First-principles data

Crystal; Symmetry; System; Theory; Remark; Mean atomic volume [Å³ per atom]; lab value
tetragonal Ag2GaBO4; I-4, No. 82; -; r²SCAN; -; 11.2; -
Co0.746Pt0.254; Fm-3m, No. 225; random solid solution; r²SCAN; -; 12.1; -
monoclinic ordered CaMg0.5Cd1.5Sb2; Cm, No. 8; -; PET-OMAD-S (machine-learned potential); -; 27.7; -
trigonal In4N3As; P3m1, No. 156; -3.6% uniaxial strain parallel to [0001]; r2SCAN+D3(BJ); -; 17.8; -
orthorhombic TiMo3B4; Amm2, No. 38; -; r²SCAN; -; 10.3; -
C15 NpNi2; -; -; SOGGA11; doubtful: the cell isn't fully relaxed; 13.6; volume 14.90 Å³/atom (diffraction)
monoclinic Th2Cu7Al3; P2/m, No. 10; -; r²SCAN; -; 16.1; -
monoclinic TaS4I; C2/c, No. 15; -; r2SCAN+rVV10; -; 25.7; -
cubic Fe2AlSi; Fm-3m, No. 225; -; GGA-PBEsol; -; 10.7; -
BBi; F-43m; -; r2SCAN+rVV10; -; 20.5; -
orthorhombic KGdCoO3; Cmcm, No. 63; -; r2SCAN+U; -; 16.6; -
TiVGe2Si2; C2; -; HSE; -; 14.0; -
SrCa2Mg2; P4/mbm; -; r²SCAN; -; 35.3; -
orthorhombic TiIr2B4; Immm, No. 71; -; GGA-PBEsol; -; 9.4; -
monoclinic SnSe2O6; P2_1/c, No. 14; (100) plane strained biaxially by +1.2%; r²SCAN; -; 15.3; -
trigonal Mg2Y3Ga; P-3m1, No. 164; -; mBEEF; -; 25.9; -
L21 Ni2TiGa; -; -; r²SCAN; -; 12.4; volume 12.71 Å³/atom (diffraction)
TaMoN; P4/nmm; -; r²SCAN; -; 12.3; volume 12.34 Å³/atom (diffraction)
triclinic FeSnF4; P-1, No. 2; -; r2SCAN+U; -; 13.9; -
tetragonal Co4Zn; I4/m, No. 87; P = 16 GPa; GGA-PBEsol; -; 10.1; -
rhombohedral LaCo; R-3m, No. 166; -; r²SCAN; -; 25.8; -
monoclinic Pd2Bi; C2/m, No. 12; -; r2SCAN+rVV10; -; 18.4; -
trigonal Ca(OH)Cl (calcium hydroxychloride); P3m1, No. 156; -; r2SCAN+rVV10; -; 15.9; -
CaCdF4; Pmmn; 2 + 2 superlattice; r²SCAN; -; 13.2; -